Simulation summary

With r2SCAN+rVV10, we obtain for CsNaPdP2 (space group Cmcm) a mean atomic volume of 24.8 Å3/atom.

Calculations on rhombohedral Br8Cs4K3Rb (space group R-3m) with r2SCAN+rVV10 yield a mean atomic volume of 41.4 Å3/atom.

With r2SCAN+rVV10, we obtain for rhombohedral F48P16Pd3Sn (space group R3m) a mean atomic volume of 17.2 Å3/atom.

Calculations on tetragonal Cr3Mn2 (space group I4/mmm) with r2SCAN+rVV10 yield a mean atomic volume of 13.0 Å3/atom.

With WC, we obtain for trigonal CrH6LiTl2 (space group P-3m1) a mean atomic volume of 12.3 Å3/atom.

Calculations on hexagonal GaNbNi (space group P-6m2) with r2SCAN yield a mean atomic volume of 14.2 Å3/atom.

Calculations on trigonal Na2O6S2 (space group P-31m) with r2SCAN yield a mean atomic volume of 13.7 Å3/atom.

Calculations on monoclinic Ca2In3Rh2 (space group C2/m) with r2SCAN yield a mean atomic volume of 22.2 Å3/atom.

Calculations on monoclinic CaGaLiN2 (space group P21/c) with r2SCAN yield a mean atomic volume of 11.7 Å3/atom.

Calculations on monoclinic Cu2GeO6Zr (space group C2/m) with r2SCAN yield a mean atomic volume of 12.5 Å3/atom.

Experimentally, unstrained C5H4N2O2 (P21/m) has a volume of 10.17 Å³/atom (293 K, diffraction). Calculations on C5H4N2O2 (space group P21/m) (-1% uniaxial strain along [010]) with PET-OMAD-S+D3(BJ) (machine-learned potential) yield a mean atomic volume of 9.3 Å3/atom.

Calculations on cubic BeSe4Zn3 (space group P-43m) with r2SCAN yield a mean atomic volume of 21.3 Å3/atom.